Calculated properties

* rhombohedral Sb, -1% biaxial strain in the (0001) plane: optB88-vdW (remark: doubtful) density of states within about 0.2 eV of the Fermi energy 0.079 states/eV per atom
* NaFeSe2 (No. 122): r²SCAN maximum magnetic moment on an individual atom 3.48 μB, saturation magnetisation μ_0M_s 0.00 T, ferromagnetic stabilization energy relative to the lowest competing magnetic order -451 meV per magnetic atom
* perovskite KZnF3 (No. 221): GGA-PBEsol Voigt–Reuss–Hill shear modulus 36.77 GPa, VRH-averaged elastic modulus E 95.98 GPa, C11 139.6 GPa, C12 53.43 GPa, C44 33.07 GPa; vs experimental value: shear modulus = 39.2 GPa (Voigt average of measured elastic constants), C11 = 134.5 GPa, C12 = 52.7 GPa, C44 = 38.1 GPa
* CaHfTa2O8 (No. 3): HSE06 calculated bandgap energy 5.83 eV
* TiAgGa2 (No. 119): GGA-PBEsol (remark: without LO-TO splitting) highest phonon wavenumber at q = 0 (without LO–TO splitting) 244 cm⁻¹
* PbPt2I6 (No. 12): r²SCAN+rVV10 net magnetic moment μ 0.00 Bohr magnetons per atom
* TbBiTe3 (No. 166): r²SCAN high-frequency dielectric constant 14.06
* CdMgSSe (No. 156), +1.5% biaxial strain in the (0001) plane: GW (G0W0 from PBE) calculated smallest direct gap 2.627 eV
* Be4IBr6Cl (No. 6), 2 + 2 superlattice: LDA calculated bandgap energy 4.63 eV
* HgCdO2 (C2/m): r²SCAN ρ 8.84 g/cc, decomposition energy (negative if stable) -17 meV/atom, crystal binding energy relative to isolated atoms 2.66 eV/atom
* CaGa2Br4 (Cmmm): r²SCAN+D3 net magnetic moment μ 0.00 Bohr magnetons per atom
* tetragonal TiH2: GGA-PBEsol orientation-averaged ρλ product 14.88 10⁻¹⁶ Ω m², product of resistivity and electron mean free path in the ab plane 15.70 10⁻¹⁶ Ω m², ρ × λ parallel to the c axis 13.46 10⁻¹⁶ Ω m², ν_VRH 0.420, longitudinal sound velocity vl (polycrystalline) 6.837 km/s, transverse acoustic velocity vT in polycrystalline form 2.544 km/s
* WMoS2Te2 (Pm), sheet, 1 layer: PBE+D3(BJ) cleavage energy Ecl 0.40 J m-2
* LiYTl2 (No. 225): r²SCAN net magnetic moment μ 0.00 Bohr magnetons per atom
* MgMnSi2O6 (No. 15): r²SCAN+U average volume per atom 11.4 Å^3/atom
* AlB2-type MgB2 (No. 191), -1% uniaxial strain along [11-20]: r²SCAN ρ(300 K) 6.4 uOhm cm; vs experimental value: unstrained MgB2 (AlB2 type, P6/mmm): resistivity = 10 μΩ cm (300 K, clean sample)